DFT results

Hf1 O8 Sn3 (space group Immm, No. 71) was studied in PET-OMAD-S (machine-learned potential), where its mean linear thermal expansion coefficient at 300 K equals 3.711 10⁻⁶/K, its mean Grüneisen parameter at 300 K equals 0.810, its heat capacity at constant pressure at 300 K equals 229.7 J/(mol K) and its entropy at 298.15 K equals 231.0 J/(mol K).

In experiments on B2 La1 Rh3 (P6/mmm), the Sommerfeld coefficient is 11.82 mJ/(mol K²) (from the heat capacity, on a polycrystal). B2 La1 Rh3 (space group P6/mmm, No. 191) was studied in PBEsol with the coupling to phonons, where its Sommerfeld coefficient γ equals 12.40 mJ/(mol K²).